| crystal | space group | system | functional | calculated bandgap [eV] | expt. |
|---|---|---|---|---|---|
| rhombohedral Cs3 F8 Hg1 K3 | R-3m, no. 166 | - | HSE | 5.17 | - |
| VTcSe4 | Cm | - | HSE | 0.10 | - |
| S | Cmcm | at 2 GPa | HSE06+D3 | 1.70 | S (Fddd) at ambient pressure: band gap = 2.6 eV (300 K) |
| cubic Be1 Li1 Sb1 | F-43m, no. 216 | - | GGA-PBEsol | 0.67 | - |
| orthorhombic Cu3 Ni1 | Pmmn, no. 59 | - | r²SCAN | 0.00 | Cu0.75Ni0.25 (alloy, Fm-3m): band gap = 0 eV (metallic, no gap) |
| trigonal Ba1 Mg1 Pd2 Zn2 | P-3m1, no. 164 | +1% biaxial strain in the (11-20) plane, other dimensions held | HSE | 0.00 | - |
| cubic Al1 Cs2 F6 Na1 | Fm-3m, no. 225 | - | RS-DDH | 11.86 | - |
| monoclinic C2 Ca1 O4 | C2/m, no. 12 | - | r²SCAN | 3.60 | - |
| MgxCr1−xS (x = 0.938) | Fm-3m, no. 225 | random substitutional alloy | HSE | 2.29 | - |
| Cd4SSeTe2 | Amm2 | - | HSE | 1.38 | - |
| orthorhombic Ag2 Ru1 W1 | Cmcm, no. 63 | - | optB88-vdW | 0.00 | - |
| hexagonal InN | - | +1.5% uniaxial strain along [1-100] | PBEsol+D3 | 0.00 | unstrained InN (wurtzite, P63mc): band gap = 0.69 eV (0 K) |
| orthorhombic Au1 H5 K7 | Cmcm, no. 63 | - | r²SCAN+rVV10 | 0.00 | - |
| orthorhombic Li2 O7 Si3 | Pbcm, no. 57 | - | DD-r²SCANH | 9.84 | - |
| Ta3WIr4 | Pmmm | - | r²SCAN | 0.00 | - |
| orthorhombic Cr5 Ta1 | Cmmm, no. 65 | - | HISS | 0.00 | - |
| hexagonal Hf4 In1 N2 Zn1 | P-6m2, no. 187 | - | r²SCAN | 0.00 | - |
| tetragonal La1 O8 Si2 Ta1 | I-4, no. 82 | - | PBE0 | 5.43 | - |
| V4SiSe4 | Pbam | - | HSE | 0.00 | - |
| LiBa2GaS4 | P21/m | - | r²SCAN+rVV10 | 2.47 | band gap = 3.54 eV (diffuse reflectance) |
| tetragonal ordered Cd0.75Zn0.25Te | I-42m, no. 121 | - | DD-RSH-CAM | 1.83 | - |
| rhombohedral Ga1 Mg3 Rh4 | R-3m, no. 166 | - | r²SCAN | 0.00 | - |
| hexagonal MnCoGe | P63/mmc, no. 194 | +2.4% biaxial strain in the (10-10) plane, other dimensions held | HSE | 0.00 | - |
| Y3Sc2Ga3O12 | Ia-3d | - | HSE | 5.52 | - |